Calculated properties

We ran DFT-r2SCAN on Sr4Pd2Ag5 (P2/m) and found that its calculated band gap is 0.00 eV.

When Ba1 O4 Si1 Sr1 (No. 19) is calculated with DFT-r2SCAN, the largest component of the Pockels tensor is 0.43 pm/V, the max. electro-optic FOM (n³r) is 2.49 pm/V and the maximum n³r/ε with ε along the applied field is 0.18 pm/V.

When ordered In1.5Ga0.5O3 (No. 36) is calculated with DFT-r2SCAN, the calculated E_g of the non-polar reference phase is 1.18 eV.

We ran DFT-HSE06 on NbPd2 (I4/mmm) and found that its DOS near E_F (about ±0.2 eV) is 0.400 states/eV per atom and its average Fermi velocity is 5.224 10⁵ m/s.

We ran DFT-r2SCAN on Co1 Ho2 In8 (No. 123) and found that its holmium phonon band centre is 98 cm-1, its cobalt phonon band centre is 167 cm-1 and its indium phonon band centre is 104 cm-1.

We ran mBJ on B1 Ga2 P3 (No. 119) (on the lattice of Al2BP3) and found that its CBM effective mass is 0.42 mₑ.

We ran DFT-HSE06 on Br2 Cl2 W1 (No. 12) and found that its calculated smallest direct band-gap energy E_g,dir is 1.16 eV.

When electron carriers in Au1 O3 Se1 (No. 2) is calculated with r2SCAN with spin–orbit coupling (remark: The undoped crystal's own electrons and holes change the coefficient by 10 μV/K or more up to 10¹⁸ per cm³ at 900 K, and the second set's often at heavier doping and lower temperature too. Those values hang on the gap, and on giving electrons and holes the same relaxation time. r2SCAN usually makes a gap too narrow. HSE06 gives these bands a gap of 2.17 eV), the S at carrier concentration 1e+18 cm⁻³ and T = 300 K is -664 μV/K, the S at carrier concentration 1e+19 cm⁻³ and T = 300 K is -467 μV/K, the S at carrier concentration 1e+20 cm⁻³ and T = 300 K is -276 μV/K and the S at carrier concentration 1e+21 cm⁻³ and T = 300 K is -125 μV/K.

When Be1 Hg1 Te2 (No. 26) is calculated with r2SCAN with spin–orbit coupling, the spin splitting of the valence band is 0.00 meV, the spin-splitting coefficient α_VB is 0.33 eV Å and the SOC-induced conduction-band spin splitting is 6 meV.

We ran DFT-r2SCAN on Pd5 Re1 Si1 (No. 123) and found that its magnetization M is 0.46 μ_B/atom.

We ran DFT-r2SCAN on Gd4 Ge1 O8 (No. 62) and found that its hull distance is 0.0 meV/atom, its E_coh is 6.63 eV atom⁻¹ and its calculated density is 7.51 g cm⁻³. In experiments on Gd4 Ge1 O8 (phase not stated), the density is 7.77 g/cm³.

When In_Y in F6 In1 Y1 (No. 225) is calculated with r2SCAN with HSE06 band edges, the unpaired electron number in the q = 0 state is 0.00 and the unpaired electron number in the q = -1 state is 1.

We ran DFT-r2SCAN on Co9 La1 Y2 (No. 166) and found that its heat of formation is -0.03 eV atom⁻¹.

We ran r2SCAN+rVV10 with HSE06 band edges on cubic yttrium antimonide (100) on hexagonal BaAgP (10-10) (remark: this method failed a lab check: a barrier's change between two metals on one substrate) and found that its φ_Bn is 0.81 eV and its φ_Bp is -0.07 eV.

When In1 Pd1 Pt1 Zn1 (No. 216) is calculated with DFT-r2SCAN, the mean Pd Bader volume is 17.1 Å^3, the mean Pt Bader volume is 20.6 Å^3, the mean Zn Bader volume is 11.6 Å^3 and the mean In Bader volume is 14.3 Å^3.

We ran DFT-r2SCAN on Co1 Ti1 V1 (No. 38) and found that its absorption cross section per unit volume of a small sphere in water from 400 to 700 nm is 10 μm²/μm³ and its absorption cross section per unit volume of a small sphere in water from 700 to 1350 nm is 3.3 μm²/μm³.

When p-type carriers in hexagonal TbH3 is calculated with r2SCAN with spin–orbit coupling (remark: The undoped crystal's own electrons and holes change the coefficient by 10 μV/K or more up to 10¹⁹ per cm³ at 300 K, up to 10¹⁹ at 600 K and up to 10²⁰ at 900 K, and the second set's often at heavier doping and lower temperature too. Those values hang on the gap, and on giving electrons and holes the same relaxation time. r2SCAN can close a real gap. In the DFT code and without spin-orbit coupling, HSE06 gives these bands a gap of 0.27 eV), the S at carrier concentration 1e+18 cm⁻³ and T = 300 K is 33 μV/K, the S at carrier concentration 1e+19 cm⁻³ and T = 300 K is 118 μV/K and the S at carrier concentration 1e+20 cm⁻³ and T = 300 K is 48 μV/K.

We ran DFT-r2SCAN on Ga1 Ni12 Ti3 (No. 187) and found that its average QTAIM charge of Ti is 1.45 e, its average QTAIM charge of Ni is -0.40 e and its average QTAIM charge of Ga is 0.49 e.

When ScIn3S6 (P21/m) is calculated with DFT-r2SCAN, the Sc-site V_zz is 1.04 ×10²¹ V/m², the Sc quadrupolar asymmetry parameter η_Q is 0.38, the abs(C_Q) for Sc is 5.52 MHz and the highest Sc NQR frequency is 1.17 MHz.

When cubic aluminum (110) on tetragonal strontium molybdate (112), lattice match 4 is calculated with r2SCAN+rVV10, the shortest distance across the interface is 1.78 angstrom and the interface dipole is 0.520 eV.

When CO2 (P42/mnm) (at 2 GPa) is calculated with DFT (LDA) (remark: without LO-TO splitting), the highest Γ-point phonon frequency is 2393 cm-1. When CO2 (alpha-CO2 (cubic), Pa-3) is measured, the highest zone-centre phonon is 2344 cm⁻¹ (film, 65 K, infrared transmission spectroscopy).

We ran DFT-r2SCAN on La1 O12 Sb5 (No. 166) (at 300 K) and found that its phononic part of the thermal conductivity for heat flow along the crystallographic a axis is 6.1 W/mK, its lattice thermal conductivity along the b axis is 6.1 W/mK and its κ_L,c is 3.6 W/mK.

We ran DFT-HSE06 on Ba on the Th site in Rh4ThB4 (No. 137) (1/4 substitution) and found that its DOS near E_F (about ±0.4 eV) is 0.327 states/eV per atom.

When v_Cl in Cl3 Nb1 Se1 (No. 13) (site 4g at 0.36 0.29 0.07) is calculated with r2SCAN+rVV10 with HSE06 band edges, the (0/+) donor level above the valence band is 0.76 eV and the (0/+) donor level below the conduction band is 1.06 eV.